NbCuRhAl in #99 was studied in DFT (r2SCAN), where its ΔEf equals -0.49 eV atom⁻¹.
pseudowollastonite-type barium metagermanate was studied in DFT (r2SCAN), where its mh* along the heaviest direction equals 15.82 m_e, its energy separation between the highest and second-highest valence bands at the VBM k-point equals 0.09 eV, its minimum CB to CB+1 separation ΔE_min around the CBM equals 1.12 eV, its minimum VB1–VB2 splitting over states near the VBM equals 0.00 eV, its energy separation between the CBM and the opposite-spin conduction band edge equals 0.00 eV and its energy separation between the VBM and the opposite-spin valence band edge equals 0.00 eV.
Within a fit to the RPA's screening (on r2SCAN's bands), Li4ZnP2 in #160 is found to have an inverse screening length of 1.20 Å⁻¹.
Within r2SCAN+U, RaBaNi2O6 in #59 is found to have a volume per atom of 13.6 Å³/atom.
Within DFT (r2SCAN), LaIrSn in Pnma is found to have a mass per unit volume of 10.70 g/cm^3, an energy above the convex hull of competing phases of 16 meV atom⁻¹, a cohesion energy of 5.64 eV atom⁻¹ and an electronic density of states at the Fermi level N(EF) of 0.56 per eV per atom.
In experiments on unstrained Ba2NH (R-3m), a = 4.026, c = 20.493 Å (293 K, diffraction). Within DFT (PBEsol), barium hydride nitride in #166 (-0.5% (0001) biaxial strain) is found to have a unit cell dimension a of 3.948 angstrom, a cell parameter along the c axis of 20.52 angstrom, a mass per unit volume of 5.212 g/cm^3, an average nearest-neighbor distance of 2.792 angstrom, a shortest N–neighbor distance in the first coordination shell of 2.731 angstrom and a maximum distance from N to its first-shell neighbors of 2.731 angstrom.
B11C58N11 in #6 was studied in r2SCAN+rVV10, where its volume per atom equals 8.8 Å³/atom.
Within DFT (r2SCAN), Suzuki-type Li6MgCl8 in #225 is found to have a highest zone-centre vibrational wavenumber excluding the longitudinal-optical (LO) shift of 399 cm⁻¹, a frequency ω of the phonon with the highest infrared intensity of 186 cm⁻¹, a fraction of the total IR intensity in the strongest line of 59 %, an integrated molar absorption coefficient of the strongest IR line of 2867 km/mol per formula unit and a ΣI_IR/V (all modes) of 17.85 km/mol per Å³.
SrGa4 in #139 was studied in r2SCAN+rVV10, where its ΔEf equals -0.49 eV atom⁻¹.
HfSnC2 in P-4m2 was studied in vdW-DF-cx, where its volume per atom equals 16.2 Å³/atom.
MgZn2O3 in I-4m2 was studied in MS2 (remark: doubtful: it includes the strain energy of another functional's geometry), where its ΔEf equals -1.79 eV atom⁻¹.
Within DFT (r2SCAN), TiNbB4 in #191 is found to have a mass per unit volume of 5.74 g/cm^3, an energy above the convex hull of competing phases of -6 meV atom⁻¹, a cohesion energy of 6.91 eV atom⁻¹ and an electronic density of states at the Fermi level N(EF) of 0.23 per eV per atom.
CdSnSeBr2 in #63 (gap: HSE06, wavelength: 589, thickness: 500) was studied in r2SCAN with independent particles and HSE06's gap, where its spread of the absorption onset energy E_onset between polarisations equals 0.24 eV, its linear absorption coefficient at a wavelength of 589 nm equals 0.00 per μm, its maximum theoretical power conversion efficiency (PCE) of a solar absorber layer 500 nm thick equals 3.9 %, its electronic contribution to the relative permittivity at the independent-particle level equals 5.72 and its Abbe number Vd equals 10.8.
BaPb2P2 in #164 was studied in DFT (LDA), where its modulus of rigidity (Hill average) equals 8.31 GPa, its aggregate Young's modulus Y (VRH) equals 23.43 GPa, its C11 equals 64.66 GPa, its C12 equals 61.27 GPa, its C13 equals 25.44 GPa and its C33 equals 52.64 GPa.
Within DFT (r2SCAN), Pb4ZnF10 in #139 is found to have a volume per atom of 15.1 Å³/atom.
Within DFT (LDA), the (11-20) surface of MgCdZn3S5 in R3m (3.8 Å film) is found to have a surface energy γ of 0.50 J/m^2.
CsPdCrF6 in #119 was studied in DFT (PBE), where its magnetic moment equals 0.00 μ_B/atom.
MoNiP2 in #194 was studied in DFT (r2SCAN), where its modulus of elasticity in shear equals 117 GPa and its E equals 293 GPa.
Within DFT (PBE), YHfNbO6 in #9 is found to have a volume per atom of 12.2 Å³/atom.
Sr4As2O in #139 was studied in hybrid DFT (HSE06), where its computed minimum vertical gap between the valence and conduction bands equals 1.91 eV, its mass per unit volume equals 4.47 g/cm^3 and its energy above the convex hull of competing phases equals -39 meV atom⁻¹.
A two-dimensional crystal of 1T-stannic selenide (4-layer stack) was studied in r2SCAN+rVV10, where its cleavage energy equals 0.28 J/m^2.
Experimentally, Ga2O3 (α (corundum), R-3c) at ambient pressure has a smallest direct gap of 5.3 eV. corundum-type gallium sesquioxide (12 GPa) was studied in DFT (PBE), where its computed minimum direct band gap equals 2.960 eV.
Within r2SCAN+D4, ZrTiTe4 in #10 is found to have a (ρλ)_max (worst axis) of 100.1 10⁻¹⁶ Ω m² and a mean in-plane plasma energy ħω_p of 2.23 eV.
PtIr2PdGe2Si2 in Pm was studied in DFT (PBEsol), where its volume per atom equals 15.0 Å³/atom.